Calculated properties

[rev-vdW-DF2] HfNI [Pmmn]: D_calc = 7.41 g/cc, energy relative to competing phases = -107 meV per atom
[PBEsol] Ca3AsCl3 [Pm-3m]: computed band gap = 1.66 eV
[PBE] ScNi2Si5 [Cmmm]: mean atomic volume = 14.6 Å3/atom
[Tersoff (force field)] SiGe [P21/m], -1.2% isotropic strain within the (001) plane: lowest Γ-point phonon frequency excluding acoustic modes (imaginary reported as negative) = 126.1 1/cm
[PBE] alpha-Sn, ε_biax = +3% in the (001) plane, all other strains zero (remark: without LO-TO splitting): highest optical phonon frequency at Γ = 161 1/cm [measured: Sn (alpha-Sn, diamond structure, Fd-3m): highest zone-centre phonon 197 cm⁻¹ (film, Raman spectroscopy)]
[r2SCAN] natisite-type Li2TiSiO5: magnetization M = 0.00 μB/atom
[r²SCAN+rVV10] PbS [Cmcm]: D_calc = 7.70 g/cc, energy relative to competing phases = 19 meV per atom, atomization energy per atom = 3.74 eV atom⁻¹ [measured: PbS (Fm-3m): cohesive energy 570 kJ/mol, or 2.95 eV per atom (heats of formation); PbS (cubic, Fm-3m): density 7.5973 g/cm³]
[r²SCAN+rVV10 with independent particles and HSE06's gap] Na3Cu3As2 [R-3m]: IPA optical dielectric constant = 11.84, spread of the absorption onset energy E_onset between polarisations = 0.50 eV, photovoltaic efficiency limit for an absorber thickness of 500 nm = 22.4 %, absorption coefficient at 589 nm = 48.73 per μm
[HSE06] BaCdSbH [P4/nmm]: computed band gap = 0.37 eV
[RPBE] TaNbAsP [Pmm2], 2 + 2 superlattice: mean atomic volume = 17.2 Å3/atom
[r2SCAN] K5TlO4 [Pmmn]: mean atomic volume = 21.6 Å3/atom
[r2SCAN] anatase TiO2 [I41/amd]: lattice parameter along the a axis = 3.786 Å, unit-cell parameter c = 9.591 Å, D_calc = 3.858 g/cc, mean nearest-neighbour (NN) spacing = 1.937 Å, shortest Ti nearest-neighbor distance = 1.937 Å [measured: a = 3.784, c = 9.515 Å (anatase), density 3.9 g/cm³ (anatase, specific gravity)]
[PBEsol+DMFT at 600 K with U = 7.1 eV] Li4CoTiO6 [P2/m], u: 7.1, double counting: following, kelvin: 600: smaller of the magnetic-ion shares of the valence and conduction band edge states in DMFT, taken as 0 when no gap exists or a wide band sets it = 74 %
[PET-OMat-S (machine-learned potential)] SrIr2 [Fd-3m]: mean atomic volume = 19.4 Å3/atom
[MS2] NaNCO [R3m]: harmonic mean of the directional hole effective masses = 2.352 m₀
[r2SCAN] β-MoB2: mean atomic volume = 9.1 Å3/atom [measured: MoB2 (P6/mmm): volume 8.14 Å³/atom (diffraction)]
[HSE06] LiBO2 [P21]: computed band gap = 7.15 eV [measured: LiBO2 (P21/c): optical gap 7.56 eV (vacuum-UV transmission cutoff)]
[r²SCAN+rVV10] SiC2F5 [P-1]: bulk elastic modulus = 27 GPa
[G0W0 from r²SCAN] InAlTe3 [R3m]: lowest direct Eg^QP (G0W0 from r2SCAN) = 1.51 eV, r2SCAN-based G0W0 direct–fundamental gap difference = 0.31 eV
[VASP (PBEsol, Makov-Payne)] fluorine (coordination number 3) next to Ge and La in the ZrO2 host with μ(O) at −3.7 eV relative to its reference: trap depth Et for the first electron = 0.606 eV, optical trap depth of the first electron = 2.03 eV, binding energy E_bind = 0.845 eV
[r²SCAN+rVV10] MoTc4 [P-3m1]: mean atomic volume = 14.5 Å3/atom
[r²SCAN+rVV10] NaCaP [P-62m]: Fröhlich αe = 1.13, electron Fröhlich polaron binding energy E_pol = 39.8 meV, hole Fröhlich coupling constant α = 1.62, Fröhlich polaron binding energy for holes = 57.6 meV, mean longitudinal optical phonon energy ħω_LO = 35 meV, ε_static (polaron model input) = 17.5
[DD-r²SCANH] alpha-Li3BN2: computed band gap = 5.90 eV
[r2SCAN] Cu5Ni2O7 [P1]: magnetization M = 0.00 μB/atom
[PBEsol] Pr2CuSb4 [P-4m2]: mean atomic volume = 26.1 Å3/atom
[r2SCAN] RbC2O2 [C2/m]: D_calc = 2.87 g/cc, atomization energy per atom = 5.44 eV atom⁻¹
[r2SCAN] Sr2BiTaO6 [C2/m]: optical permittivity ε_opt = 5.00, lowest optical phonon frequency at Γ = 23 1/cm, ω_max(Γ) with LO–TO splitting = 768 1/cm
[r2SCAN] ScBO3 [R-3c], on the lattice of LuBO3 (remark: doubtful): harmonic mean of the directional hole effective masses = 1.907 m₀
[PET-OMat-S (machine-learned potential)] In3GaAl2N6 [P3m1], -2.4% isotropic strain within the (11-20) plane: mean atomic volume = 13.1 Å3/atom
[PBE] diamond cubic Si [Fd-3m]: mean atomic volume = 20.4 Å3/atom [measured: volume 20.02 Å³/atom (diffraction)]
[PBEsol+DMFT at 600 K] perovskite RbMnF3, double counting: following, kelvin: 600: smaller of the magnetic-ion shares of the valence and conduction band edge states in DMFT, taken as 0 when no gap exists or a wide band sets it = 0.0 %, average long-lived magnetic moment of the Mn atoms from DMFT = 4.9 μB
[r2SCAN] CaCo2Zn2 [I4/mmm]: mean atomic volume = 16.6 Å3/atom